DFT results

r²SCAN run on PtGa8O8 in Fm-3m, no. 225 finished: number of electrons in occupied 5d states per Pt atom = 8.8, platinum 5d band centre (filled states only, valence band top at zero) = -2.85 eV, number of electrons in occupied 4s states per Ga atom = 0.8, gallium 4s band centre (filled states only, valence band top at zero) = -5.32 eV, number of electrons in occupied 4p states per Ga atom = 1.1, gallium 4p band centre (filled states only, valence band top at zero) = -3.69 eV
r²SCAN run on YUPu2N4 in P2/m, no. 10 finished: density of states at the Fermi energy including spin-orbit interaction = 0.59 per eV per atom
r²SCAN+U run on NiMoO4·H2O in C2/c, no. 15 finished: net spin moment = 0.00 μ_B/atom
PBE0 run on AlB2-type ScB2 finished: incompressibility = 202 GPa; vs experiment: bulk modulus = 196 GPa (powder, high-pressure X-ray diffraction)
r²SCAN+rVV10 run on BaYAgTe2S in Cmcm, no. 63 finished: √⟨u²⟩ per Cartesian component for Ag at 0 K = 0.047 Å, √⟨u²⟩ per Cartesian component for Ba at 0 K = 0.041 Å, √⟨u²⟩ per Cartesian component for Y at 0 K = 0.042 Å, √⟨u²⟩ per Cartesian component for Te at 0 K = 0.039 Å, √⟨u²⟩ per Cartesian component for S at 0 K = 0.054 Å
r²SCAN+rVV10 run on NaNpBr4 in Imma, no. 74 finished: CBM effective mass = 22.00 m_e
r²SCAN run on RbLaCr2O8 in P4/nnc, no. 126 finished: conduction-band effective mass parallel to the ab plane = 2.5 m_e, electron m* (∥ c) = 1.7 m_e
r²SCAN with HSE06 band edges run on CuAlSeS in I2_12_12_1, no. 24, magnesium replacing copper, growth conditions giving the lowest defect formation energy finished: formation energy (EF = Eg/2) = 0.76 eV
G₀W₀@r²SCAN run on Ag2Au3In in R32, no. 155 finished: hot-electron lifetime at 2 eV (G0W0) = 13.3 fs, hot-electron inelastic mean free path at 2 eV calculated with G0W0 = 15.5 nm, hot-electron inelastic mean free path at 5 eV calculated with G0W0 = 4.1 nm, G0W0 quasiparticle lifetime of holes 2 eV below the Fermi level = 16.6 fs, G0W0 hole inelastic mean free path at 2 eV = 14.5 nm
LDA run on 3R-AgAlO2, ε_biax = -0.5% in the (0001) plane finished: total energy per atom referenced to zero strain = 0.837 meV atom⁻¹, average of the two in-plane principal stresses (tension taken as positive) = -2.013 GPa
r²SCAN run on MoP2 in C2/m, no. 12 finished: Fermi-level density of states = 0.22 per eV per atom
r²SCAN+rVV10 shifted to the HSE06 gap run on SrSn4Te6 in P1 finished: RI (long-wavelength limit) = 4.54, high-frequency relative permittivity = 20.6, n at 589 nm = 3.83, Δn (long-wavelength limit) = 1.945, 589 nm birefringence = 2.100, photon energy at which the direct absorption coefficient reaches 1 μm⁻¹ = 0.79 eV
GGA-PBEsol run on Fe2PtPdSi2 in P4mm, no. 99 finished: cell parameter a = 3.523 Å, lattice constant c = 6.162 Å, density ρ = 10.19 g/cc, average nearest-neighbor distance ⟨dNN⟩ = 2.353 Å, mean bond length at the Si site for 9-fold coordination = 2.454 Å
r²SCAN run on Y2Cu3AuGe4 in P-4m2 finished: number of electrons in occupied 4d states per Y atom = 2.2, band center ε_4d − EF of occupied Y states = -2.79 eV, number of electrons in occupied 3d states per Cu atom = 9.7, band center ε_3d − EF of occupied Cu states = -3.69 eV, number of electrons in occupied 5d states per Au atom = 9.6, band center ε_5d − EF of occupied Au states = -5.60 eV
r²SCAN run on monoclinic HfO2 in P2_1/c, no. 14, vacancy–sulfur defect pair (V_Hf–S_O) (remark: S_O–v_Hf can rearrange into a lower defect) finished: (2-/4-) charge transition level above the VBM = 2.60 eV
HSE run on K4H3Cl in Cmmm, neutral H vacancy (site 1 of 2), 48-atom cell, from the pure elements (remark: doubtful: it includes the strain energy of another functional's geometry) finished: energy of formation = 1.08 eV